Q: What does r2SCAN give for PaGdO4 (R-3m)?
A: The volume per atom is 13 A^3/atom.

Q: What does r2SCAN give for La3Au2 (I4/mmm)?
A: The volume per atom is 29 A^3/atom.

Q: What does PBEsol give for SnLuO (P4/nmm)?
A: The volume per atom is 19 A^3/atom.

Task: estimate the r2SCAN result for Ni2HfSi2 (I4/mmm).
Answer: volume per atom 13 A^3/atom

Q: What does MACE-MPA-0 (machine-learned potential) give for NbMg4S4O (Cm)?
A: The volume per atom is 16 A^3/atom.

Task: estimate the r2SCAN result for Zn3Hg2Se4Te (R3m).
Answer: volume per atom 26 A^3/atom

Task: estimate the rVV10 result for MnVSe5 (P2_1/m).
Answer: volume per atom 22 A^3/atom

Task: estimate the r2SCAN result for W3Mo3Nb2Ta4 (R-3m) ((1,1) superlattice).
Answer: volume per atom 17 A^3/atom

Q: What does r2SCAN0 give for Ba5B3O9F (Pnma)?
A: The volume per atom is 16 A^3/atom.
When it is measured, the volume is 16.12 Å³/atom (293 K, diffraction).

Task: estimate the r2SCAN result for RuMnYSi2 (I-4m2).
Answer: volume per atom 16 A^3/atom

Task: estimate the r2SCAN result for Pt4MnSr2Si3 (P-4m2).
Answer: volume per atom 19 A^3/atom

Q: What does PBEsol give for CuCeOSe (P4/nmm)?
A: The volume per atom is 17 A^3/atom.

Task: estimate the r2SCAN+D3(BJ)-ATM result for titanium aluminide (R-3m).
Answer: volume per atom 17 A^3/atom

Task: estimate the r2SCAN result for Ir5W (Amm2).
Answer: volume per atom 15 A^3/atom

Task: estimate the r2SCAN result for MgBa3GeN4 (Pnna).
Answer: volume per atom 19 A^3/atom

Task: estimate the r2SCAN+rVV10 result for Pb3Y5 (P6_3/mcm).
Answer: volume per atom 29 A^3/atom

Q: What does PET-OMat-S (machine-learned potential) give for Al3BN4 (P-43m) (+0.5% equibiaxial strain in (110))?
A: The volume per atom is 9 A^3/atom.

Q: What does r2SCAN give for Au2GeP2 (C2/m)?
A: The volume per atom is 19 A^3/atom.

Task: estimate the PBEsol result for Sn2Cd3STe4 (R3m).
Answer: volume per atom 34 A^3/atom

Q: What does r2SCAN+rVV10 give for Ag2MnGeTe4 (Pmn21)?
A: The volume per atom is 31 A^3/atom.

Task: estimate the r2SCAN result for Mg5Sc4Sr (P4/mmm).
Answer: volume per atom 26 A^3/atom

Task: estimate the r2SCAN+D4 result for CuSr2O2Br2 (I4/mmm).
Answer: volume per atom 20 A^3/atom
In experiments on it, the volume is 19.50 Å³/atom (diffraction).

Task: estimate the r2SCAN result for SnIrFeHf (F-43m).
Answer: volume per atom 16 A^3/atom

Q: What does r2SCAN give for Nb4O5 (P4_2/nmc)?
A: The volume per atom is 12 A^3/atom.
When it is measured, the volume is 11.83 Å³/atom (diffraction).